Computed values

| compound | space group | system | lab value | functional | remark | result |
|---|---|---|---|---|---|---|
| orthorhombic La2HfSe5(100) surface | Pnma | HfSe-terminated, with 2 Se beneath, from the bulk band edges | - | HSE06 | - | E_vac − E_VBM 5.75 eV |
| Y2IrPtC | P4/mmm | - | - | r2SCAN | - | number of 2p electrons per carbon atom in filled states 3.3; DOS-weighted average of E − EF over occupied C 2p states -4.12 eV |
| Mg4Co7P6 | Im-3m | - | - | r2SCAN | - | bulk modulus 163 GPa |
| SnSe2 | Fd-3m | holes | - | r2SCAN + SOC | The undoped crystal's own electrons and holes change the coefficient by 10 μV/K or more up to 10¹⁹ per cm³ at 600 K and up to 10²⁰ at 900 K, and the second set's often at heavier doping and lower temperature too. Those values, of which some even have their sign reversed, hang on the gap, and on giving electrons and holes the same relaxation time. r2SCAN usually makes a gap too narrow. HSE06 gives these bands a gap of 0.92 eV | max. power factor/τ (T = 300 K) 57 ×10¹⁰ W/(m K² s); max. power factor/τ (T = 600 K) 86 ×10¹⁰ W/(m K² s); max. power factor/τ (T = 900 K) 100 ×10¹⁰ W/(m K² s) |
| tetragonal ZrNi2Si3 | I4/mmm | - | - | r2SCAN | - | crystallographic density Dx 5.81 g cm⁻³; energy relative to the most stable decomposition products -11 meV per atom; E_coh 5.55 eV per atom; DOS at the Fermi level 0.33 per eV per atom |
| Ga5P2Sb3 | Imm2 | - | GaP0.40Sb0.60 (alloy, zinc blende, F-43m): band gap = 1.04 eV (film, 300 K, spectroscopic ellipsometry) | r2SCAN+D4 | - | calculated minimum vertical band gap 0.526 eV |
| La2ZnMnO6 | R-3 | - | - | HSE06 | - | highest Mn on-site moment magnitude within atom-centered spheres 2.62 μB |
| rhombohedral SrRh12Si6 | R-3m | - | - | r2SCAN | - | reflectance at 450 nm 48 %; reflectance at 550 nm 51 %; reflectance at 633 nm 50 %; reflectance at 650 nm 50 % |
| β2-Na2ThF6 | - | H_{i}× defect, 27-atom cell, from the pure elements | - | r2SCAN+D3(BJ) | - | ΔEf 3.68 eV |
| Mg2Y2AgAu3 | I4mm | - | - | PBEsol | - | average volume per atom 20.1 A^3/atom |
| orthorhombic Sc4S3 | Cmmm | - | - | r2SCAN | - | phonon cutoff frequency 379 cm⁻¹; average phonon frequency ⟨ω⟩ 235 cm⁻¹; TD derived from the average phonon frequency 451 K; largest frequency gap in the phonon band structure 37 cm⁻¹; zero-point energy correction 43.8 meV per atom; specific isochoric heat capacity cv at T = 298 K 0.562 kJ/(kg K) |
| orthorhombic RbScF4 | Cmcm | - | - | r2SCAN+rVV10 | - | ΔEf -3.93 eV per atom |
| trigonal sodium bismuthide | P-3c1 | Si_{Bi} defect, 1 in 6 | - | PBEsol | doubtful: differences from other cells or methods may come from unequal k-meshes, smearings or other settings | largest on-site spin moment 0.330 μB |
| tetragonal Sc2WO6 | P4_2/mnm | C_{O} defect, site 8j at 0.31 0.31 0.35 | - | r2SCAN with HSE06 band edges | further charges may be stable | (4+/3+) level relative to the valence band maximum 2.35 eV; (4+/3+) level's depth below the conduction band minimum 1.58 eV |
| monoclinic CdSbBr | P2_1/m | - | - | PET-OMAD-S+D3(BJ) (machine-learned potential) | doubtful: this method may have relaxed the cell to another structure than the given one | Voigt–Reuss–Hill shear modulus 13.29 GPa; Young's modulus E in the Hill approximation 34.38 GPa |
| Fm-3m Al(100) on Fm-3m LiH(100) | - | - | - | r2SCAN+rVV10 with HSE06 band edges | this method failed a lab check: a barrier's change between two metals on one substrate | n-SBH 1.85 eV; p-SBH 2.12 eV |
| AgInZrS4 | Imma | - | - | r2SCAN + SOC | - | SOC-induced valence-band spin splitting 0.00 meV; valence-band spin-splitting coefficient α 0.00 eV Å; spin splitting of the conduction band 0.00 meV; spin-splitting coefficient α for conduction electrons 0.00 eV Å |
| monoclinic Ti2Nb | P2_1/m | - | - | r2SCAN | - | N_3d(EF) of Ti in states/(eV·Ti atom) 1.08; N_4d(EF) of Nb in states/(eV·Nb atom) 0.87 |
| rhombohedral Ti3IrS6 | R-3 | - | - | r2SCAN | - | single-crystal elastic constant C15 -2.6 GPa |
| monoclinic Pr2(CN2)3 | C2/m | - | - | r2SCAN | - | average volume per atom 14.5 A^3/atom |
| trigonal HfTiNbN3 | P3m1 | - | - | HSE06 | - | DOS within ~0.2 eV of EF 0.305 states/eV per atom |
| C2H8BiGeNS4 | P21 | - | - | r2SCAN shifted to the HSE06 gap + SOC | - | calculated absorption onset relative to the band gap 0.10 eV; threshold energy for direct absorption of 10 per micrometer 2.75 eV; α_dir(589 nm) 0.00 per μm; ideal PCE at 0.5 μm absorber thickness (direct transitions only) 11.3 % |
| orthorhombic MgCd2Sb6 | F222 | - | - | r2SCAN+rVV10 | - | magnetization M 0.00 μB/atom |
| orthorhombic SrLaZn4 | Imm2 | - | - | r2SCAN | - | reflectance at 450 nm 59 %; reflectance at 550 nm 62 %; reflectance at 633 nm 64 %; reflectance at 650 nm 65 % |